Calculated properties

Task: estimate the M06-2X result for monoclinic ordered WS1.75Te0.25 (space group Pm).
Answer: calculated largest Eg near the Fermi energy 3.223 eV and calculated E_gap (HOMO-LUMO) 3.223 eV

Task: estimate the r²SCAN result for tetragonal MgHf2Rh3 (space group P4/mmm).
Answer: mean atoms-in-molecules (AIM) charge on Mg 1.58 e, mean atoms-in-molecules (AIM) charge on Hf 1.66 e and mean atoms-in-molecules (AIM) charge on Rh -1.63 e

Task: estimate the PET-OMat-S (machine-learned potential) result for Tm3PbSi (space group Pm-3m).
Answer: isotropic shear modulus μ (Hill approximation) 33.95 GPa, isotropic Young's modulus in the Voigt–Reuss–Hill (VRH) scheme 84.06 GPa, elastic constant C11 153.1 GPa, elastic constant C12 3.69 GPa, elastic constant C44 18.74 GPa and Poisson's ratio (Voigt–Reuss–Hill average) 0.238

Task: estimate the GGA-PBEsol result for tetragonal Ti3Fe2Pd (space group P4/mmm) ((001) in-plane biaxial strain of +3%).
Answer: calculated energy band gap 0.00 eV

Task: estimate the r²SCAN result for PrCuSn2 (space group Cmcm).
Answer: Pr 5d PDOS per atom integrated over occupied states 2.3, occupied Pr 5d band center relative to the Fermi level -2.38 eV, Cu 3d PDOS per atom integrated over occupied states 9.7, occupied Cu 3d band center relative to the Fermi level -3.80 eV, Sn 5s PDOS per atom integrated over occupied states 1.4 and occupied Sn 5s band center relative to the Fermi level -8.05 eV

Q: What does r²SCAN+rVV10 give for orthorhombic Ta2Ni3Se8 (space group Pbam)?
A: The magnetic moment is 0.00 μB per atom.

Task: estimate the r²SCAN result for Pd5Cu2Ag5 (space group C2/m).
Answer: small-sphere absorption in water over the 400–700 nm range 22 μm²/μm³ and small-sphere absorption in water over the 700–1350 nm range 5.7 μm²/μm³

Q: What does HSE06 give for rhombohedral RbMn2PuCl8 (space group R32)?
A: The largest sphere-integrated Pu moment magnitude is 4.74 Bohr magnetons and the largest sphere-integrated Mn moment magnitude is 4.27 Bohr magnetons.

Q: What does r²SCAN give for Zn5Se4S (space group P3m1)?
A: The bulk modulus B is 67 GPa.

Q: What does r²SCAN+rVV10 give for Fm-3m PbSe(100) on R-3m SrZrN2(10-14)?
A: The interface separation energy is 0.777 J m⁻², the shortest interatomic distance across the interface is 2.38 Å and the interface dipole potential step ΔV is 1.29 eV.

Q: What does r²SCAN+rVV10 give for matlockite-type calcium hydride chloride?
A: The calculated density is 2.59 g/cm3, the E_compound − E_competing phases is -42 meV atom⁻¹ and the cohesion energy is 3.76 eV atom⁻¹.
Experimentally, it has a density of 2.45 g/cm³ (PbClF type, 298 K).

Task: estimate the r²SCAN result for orthorhombic Y4MgGe4 (space group Pnma).
Answer: NN Ge–Ge separation 2.56 Å, Mg–Ge nearest-neighbor distance 2.73 Å and Y–Ge nearest-neighbor distance 2.85 Å

Task: estimate the r²SCAN result for orthorhombic LiZn2F5 (space group Cmcm).
Answer: volume per atom 12.1 Å^3/atom

Q: What does r²SCAN give for tetragonal MnRh6Ir (space group P4/mmm)?
A: The plasma frequency is 5.11 eV, the Fermi velocity vF (rms) is 3.83 ×10⁵ m/s, the bulk resistivity × electron mean free path is 8.04 ×10⁻¹⁶ Ω m², the smallest intraband plasma frequency is 4.98 eV, the maximum plasma energy ħω_p is 5.17 eV and the figure of merit ρλ along the optimal transport axis is 7.66 ×10⁻¹⁶ Ω m².

Task: estimate the HSE06 result for orthorhombic Sr2PdF6 (space group Cmce).
Answer: optical permittivity ε_opt 2.32, index of refraction 1.52, birefringence 0.031, optical reflectivity at photon energies below Eg 0.043 and electronic polarisability 10.2 Å³ per formula unit

Q: What does r²SCAN give for tetragonal Y2Cu3AgGe4 (space group P-4m2)?
A: The bare intraband plasma frequency ħω_p is 4.52 eV, the smallest eigenvalue of the unscreened plasma frequency tensor is 4.08 eV, the lowest plasmon energy ħω_pl is 15.04 eV, the −ε1/ε2 at 633 nm is 0.08, the fraction of incident sunlight absorbed by an opaque specimen is 41 % and the visible transmittance T_vis at a film thickness of 10 nm is 25 %.

Q: What does r²SCAN give for Sn on C's site next to Sn on C's site in C (space group Fd-3m) (remark: Sn_C–Sn_C(+2) may not be converged; Sn_C–Sn_C(+1) may not be converged)?
A: The charge-state transition level (+2/+1) referenced to the VBM is 0.67 eV.

Task: estimate the r²SCAN result for triclinic GaB (space group P-1).
Answer: E_f 0.12 eV atom⁻¹

Task: estimate the r²SCAN+rVV10 on a learned potential's paths result for interstitial Tl (Tl_i) diffusion in monoclinic TlHg5Cl11 (space group C2/m) (ion charge: 1, path: the easiest).
Answer: migration energy barrier 0.75 eV

Q: What does HSE06 give for trigonal LiScTe2 (space group P3m1)?
A: The me* is 0.68 mₑ.

Q: What does SevenNet-l3i5+D3(BJ) (machine-learned potential) give for triclinic BaNa2GeSSe3 (space group P1)?
A: The isotropic shear modulus μ (Hill approximation) is 14.07 GPa, the isotropic Young's modulus in the Voigt–Reuss–Hill (VRH) scheme is 35.69 GPa, the Poisson's ratio (Voigt–Reuss–Hill average) is 0.269, the longitudinal sound velocity vl (polycrystalline) is 3.240 km s⁻¹, the vt (polycrystal) is 1.822 km s⁻¹ and the Debye temperature derived from elastic moduli is 204.5 K.

Task: estimate the GGA-PBEsol result for tetragonal AgZrZn2 (space group P4/mmm).
Answer: volume per atom 16.4 Å^3/atom

Task: estimate the WC result for orthorhombic SrCd2 (space group Imma).
Answer: volume per atom 27.7 Å^3/atom
When it is measured, the volume is 28.46 Å³/atom (diffraction).

Q: What does PET-OMat-S (machine-learned potential) give for tetragonal Nb3Si2 (space group P4/mbm)?
A: The E_f is -0.65 eV atom⁻¹.

Q: What does r²SCAN give for SrPt3O4 (space group Pm-3n)?
A: The total DOS at the Fermi energy calculated with SOC is 0.13 per eV per atom.

Q: What does MACE-MPA-0 (machine-learned potential) give for tetragonal Nb3WMo4 (space group P4/mmm)?
A: The volume per atom is 16.6 Å^3/atom.

Task: estimate the r²SCAN+rVV10 result for wurtzite MgTe (space group P63mc).
Answer: C11 56.7 GPa, C12 32.0 GPa, C13 26.6 GPa, C33 62.5 GPa and C44 11.0 GPa

Q: What does r²SCAN+U give for triclinic vanadyl difluoride (space group P1)?
A: The distance to the convex hull is 26 meV atom⁻¹ and the calculated density is 3.50 g/cm3.
Experimentally, VOF2 (phase not stated) has a density of 3.396 g/cm³ (293 K, pycnometry).

Task: estimate the r²SCAN result for Au3Sn2 (space group Fdd2).
Answer: imaginary dielectric function ε2 (interband only) at 3 eV 9.4 and imaginary dielectric function ε2 (interband only) at 5 eV 4.7

Task: estimate the r²SCAN with spin–orbit coupling result for holes in orthorhombic NaOH·H2O (space group Pbca) (remark: The holes are so heavy that they may hop rather than move in bands, which the calculation assumes).
Answer: Seebeck coefficient at 300 K and a carrier concentration of 1e+18 cm⁻³ 819 μV/K, Seebeck coefficient at 300 K and a carrier concentration of 1e+19 cm⁻³ 621 μV/K, Seebeck coefficient at 300 K and a carrier concentration of 1e+20 cm⁻³ 424 μV/K and Seebeck coefficient at 300 K and a carrier concentration of 1e+21 cm⁻³ 235 μV/K

Task: estimate the r²SCAN+U result for trigonal SrInMoF6 (space group P-31c).
Answer: E_VBM − E_VBM(opposite spin) 0.47 eV and energy separation between the spin-up and spin-down conduction band minima 0.05 eV

Task: estimate the r²SCAN result for A15 V3Pd.
Answer: highest magnetic moment on any atom 0.91 Bohr magnetons, magnetisation μ0M 0.00 T, magnitude of the spin polarization at the Fermi level 0.00 % and energy advantage of parallel spin alignment over the best alternative arrangement -36 meV per magnetic atom